DFT results

CoO(OH) (space group R3m) | derived from a Pourbaix diagram (r2SCAN+U, with tabulated energies of ions and oxides) | maximum Pourbaix decomposition energy per Co atom at pH 14 from 0.6 to 1.5 V: 0.17 eV